Calculated properties

Within r2SCAN + spin-orbit coupling, p-type conduction in Hg₄S₃Se (#31) (remark: The undoped crystal's own electrons and holes change the coefficient by 10 μV/K or more up to 10¹⁹ per cm³ at 300 K, up to 10²⁰ at 600 K and up to 10²⁰ at 900 K, and the second set's often at heavier doping and lower temperature too. Those values, of which some even have their sign reversed, hang on the overlap, and on giving electrons and holes the same relaxation time. r2SCAN can close a real gap) is found to have a S at carrier concentration 1e+18 cm⁻³ and T = 600 K of -55 μV K⁻¹, a S at carrier concentration 1e+19 cm⁻³ and T = 600 K of -7 μV K⁻¹, a S at carrier concentration 1e+20 cm⁻³ and T = 600 K of 194 μV K⁻¹ and a S at carrier concentration 1e+21 cm⁻³ and T = 600 K of 95 μV K⁻¹. In₂LaZn (#63) was studied in r2SCAN meta-GGA, where its interband imaginary permittivity ε″ at 3 eV equals 18 and its interband imaginary permittivity ε″ at 5 eV equals 5.9. YAG (YAG) was studied in r2SCAN meta-GGA, where its isotropic shear modulus equals 114 GPa, its polycrystalline elastic modulus E equals 284 GPa, its elastic stiffness constant C11 equals 338 GPa, its elastic stiffness constant C12 equals 114 GPa, its elastic stiffness constant C13 equals 114 GPa and its elastic stiffness constant C33 equals 338 GPa. As measured, it has a shear modulus of 114 GPa (single crystal, 295 K, from measured single-crystal elastic constants), a Young's modulus of 283 GPa (single crystal, 295 K, from measured single-crystal elastic constants), a C11 of 333 GPa (cubic) and a C12 of 110.7 GPa (ultrasonic velocities). Mo2WPt6Cu3 (Cmmm) (+2% biaxial strain in the (001) plane) was studied in WC, where its D(E) averaged from about 0.4 eV below to about 0.4 eV above E_F equals 0.559 states/eV per atom.